Compound; Symmetry; Case; Functional; Remark; Result; expt.
Ru(0001) on a Pb-terminated tetragonal perovskite-structured PbTiO3(100) substrate; -; -; r2SCAN+rVV10; this method failed a lab check: a work of adhesion's change between two substrates; "interfacial cleavage energy 1.20 J/m²; work of adhesion (capped at twice the metal surface energy) 1.20 J/m²; contact angle θ 129 deg"; -
Fe(110)/NbAs(001) stack; -; -; r2SCAN+rVV10; -; shortest nearest-neighbor distance across the interface 2.55 Å; -
C20H22Mo2N2O8; P-1; -; r2SCAN+rVV10; -; bulk modulus 14 GPa; -
NbSbF10; P-1; electrons in the conduction band; r2SCAN + spin-orbit coupling; The electrons are so heavy that they may hop rather than move in bands, which the calculation assumes; "(PF/τ)_max (300 K) 2.2 ×10¹⁰ W/(m K² s); (PF/τ)_max (600 K) 1.3 ×10¹⁰ W/(m K² s); (PF/τ)_max (900 K) 0.93 ×10¹⁰ W/(m K² s)"; -
Eu3Se2O6Cl2; C2; -; HSE06 hybrid DFT; -; calculated minimum vertical gap between the valence and conduction bands 2.51 eV; -
barium strontium lead oxide (BaSr2PbO5); Immm; -; r2SCAN meta-GGA; -; "mean Ba Bader volume 26.3 Å^3; mean Sr Bader volume 17.4 Å^3; mean Pb Bader volume 12.8 Å^3; mean O Bader volume 16.0 Å^3"; -
gallium(III) arsenide (GaAs); -; nitrogen–nitrogen complex (N_As–N_As); HSE06 hybrid DFT; shallow levels aren't counted; energetically favoured charge state throughout the gap 0 e; -
β1-trinickel silicide; -; -; r2SCAN meta-GGA; -; magnetic moment 0.00 μB per atom; -
potassium copper sulfide (KCuS); Pnma; interstitial hydrogen atom (H_i), in the growth that favours it most; r2SCAN+rVV10 with HSE06 band edges; -; "defect formation energy at the valence band maximum (q = +1) 0.68 eV; defect formation energy at the valence band maximum (q = 0) 1.53 eV; defect formation energy at the valence band maximum (q = -1) 3.34 eV"; -
Sc-Ni-Pt compound Sc2NiPt2; Immm; -; r2SCAN meta-GGA; -; "magnetisation μ0M 0.025 T; spin polarisation P(EF) -9 %"; -
Y-Ir-Zn-Al compound Y2Ir2ZnAl; Ibam; -; r2SCAN meta-GGA; -; "Ir–Al nearest-neighbor distance 2.53 Å; Ir–Zn nearest-neighbor distance 2.64 Å; Y–Ir nearest-neighbor distance 2.95 Å"; -
lithium ytterbium aluminum fluoride (LiYbAlF6); P-31c; -; r2SCAN meta-GGA; -; average volume per atom 11.9 Å^3/atom; -
zinc beryllium selenide (Zn3BeSe4); I-42m; nitrogen substituting for selenium (N_Se), in the growth that favours it most; r2SCAN with HSE06 band edges; -; energy of defect formation with the Fermi level at the gap centre 2.18 eV; -
Al(110)/ZrOS(110) stack; -; -; r2SCAN+rVV10; -; "shortest nearest-neighbor distance across the interface 1.88 Å; interface dipole barrier -0.0490 eV"; -
NaCeCuTe3; Cmcm; -; r2SCAN+rVV10; -; "E above hull 43 meV/atom; E_coh 3.88 eV per atom; crystallographic density Dx 5.77 g/cm^3; formation energy per atom including spin-orbit coupling -1.030 eV per atom"; -
Fe(110)/Y3TaO7(110) stack; -; -; r2SCAN+rVV10; this method failed a lab check: work of separation; work of separation (WoS) 1.78 J/m²; -
ordered In0.5Al0.5F2; C2/c; -; r2SCAN meta-GGA; -; "principal EFG component Vzz at the In site -4.97 ×10²¹ V/m²; indium electric field gradient (EFG) asymmetry parameter 0.10; magnitude of the In quadrupole coupling constant 92.8 MHz; highest-frequency In NQR line 15.5 MHz; principal EFG component Vzz at the Al site -2.10 ×10²¹ V/m²; aluminum electric field gradient (EFG) asymmetry parameter 0.02"; -
ordered Ba0.5Sr0.5S; P63/mmc; -; r2SCAN+rVV10; -; "magnitude of the Sr quadrupole coupling constant 4.29 MHz; highest-frequency Sr NQR line 0.715 MHz; principal EFG component Vzz at the S site -0.35 ×10²¹ V/m²; sulfur electric field gradient (EFG) asymmetry parameter 0.00; magnitude of the S quadrupole coupling constant 0.585 MHz; highest-frequency S NQR line 0.292 MHz"; -
PdAsS; P213; -; r2SCAN meta-GGA; -; "imaginary part of the interband dielectric function at 3 eV 15; imaginary part of the interband dielectric function at 5 eV 6.0"; -
PuSb4O12; Im-3; -; r2SCAN+U; -; magnetic moment on the plutonium atom 3.83 Bohr magnetons; -
Na2CaHfTe4; P2/m; at 6 GPa; DFT (PBEsol); doubtful: differences from other cells or methods may come from unequal k-meshes, smearings or other settings; frequency of the lowest Γ-point optical mode (negative values denote imaginary frequencies) 45.39 1/cm; -
YCu2Ge2; P4/nmm; -; r2SCAN meta-GGA; -; "principal EFG component Vzz at the Y site 3.12 ×10²¹ V/m²; yttrium electric field gradient (EFG) asymmetry parameter 0.00"; -
Mg2PtAg; Fm-3m; -; r2SCAN meta-GGA; -; "resistivity temperature coefficient α at 300 K 0.35 % per K; electrical resistivity at 77 K 0.93 μΩ-cm; resistivity of a 8 nm nanowire along the most favorable of the three axes at 300 K 16 μΩ-cm; electronic mean free path λ at T = 300 K weighted by contribution to the current 22 nm; Drude scattering time τ at 300 K 17 fs; Wiedemann–Franz estimate of κe at T = 300 K 160 W/mK"; -
rubidium mercury sulfide (Rb4HgS3); Cc; -; HSE06 hybrid DFT; -; "calculated minimum vertical gap between the valence and conduction bands 2.73 eV; calculated band gap including spin-orbit coupling 2.73 eV"; -
Hf(0001)/Na2Te(111) stack; -; -; r2SCAN+rVV10; -; "shortest nearest-neighbor distance across the interface 3.00 Å; interface dipole barrier 2.87 eV"; -
Au-Zn-Sn compound Au2Zn3Sn2; P63/mmc; gallium substituting for tin (Ga_Sn), 1 in 12; HSE06 hybrid DFT; -; electronic DOS in a window of about ±0.4 eV centered on the Fermi energy 0.284 states/eV per atom; -
magnesium mercury zinc sulfide (MgHgZnS3); Imm2; -; DFT (PBEsol); -; calculated band gap 1.21 eV; -
ordered Hf0.75Zr0.25; Imm2; -; r2SCAN meta-GGA; -; "absorption cross section per particle volume (C_abs/V) for a small sphere immersed in water, 400 to 700 nm 11 μm²/μm³; absorption cross section per particle volume (C_abs/V) for a small sphere immersed in water, 700 to 1350 nm 4.3 μm²/μm³"; -
niobium copper silicide (NbCuSi2); P4/nmm; -; phonons alone in PBEsol, at 300 K; -; electron mean free path λ (300 K) 19.5 nm; -
Sr-Ca-Sn compound Sr2CaSn5; Cmcm; -; r2SCAN meta-GGA; -; bulk modulus 37 GPa; -
Au-In compound Au4In; C2/m; -; r2SCAN meta-GGA; -; density of states at the Fermi level 0.28 per eV per atom; -
carborundum (SiC); Amm2; -; GFN1-xTB (tight binding); without LO-TO splitting; ω_max(Γ) 732 1/cm; SiC (3C (zinc blende), F-43m): highest zone-centre phonon = 797.5 cm⁻¹ (292 K, FTIR reflectance)